rutile-type ruthenia, +1.5% uniaxial deformation along [110] / GGA-PBEsol / volume 10.4 A^3/atom [expt.: unstrained RuO2 (P42/mnm): volume 10.45 Å³/atom (diffraction)]
K2Sn3S6 [C2/m] / HSE / calculated smallest direct gap 1.53 eV
tetragonal indium monobromide [I41/amd, #141] / a calculation of effective masses (r2SCAN on HSE06+D3's structure, without spin-orbit coupling) / lightest principal electron mass 0.25 m_0 / m*_e along the heaviest axis 0.35 m_0 / DOS effective mass of electrons m_de 0.69 m_0 / energy separation to the next conduction band at the CBM 1.34 eV / smallest splitting between the lowest and next conduction bands near the conduction band minimum 1.07 eV / avg. m_h* 0.37 m_0
beta-cristobalite silicon(IV) oxide [I-42d, #122] / rSCAN / reciprocal of the direction-averaged inverse hole effective mass 3.372 m_0